Calculated properties

In experiments on Al2ZnS4 (Fd-3m), the volume is 17.88 Å³/atom (diffraction). Calculations on cubic spinel Al$_{2}$ZnS$_{4}$ with HSE yield an atomic volume of 18.0 Å^3/atom.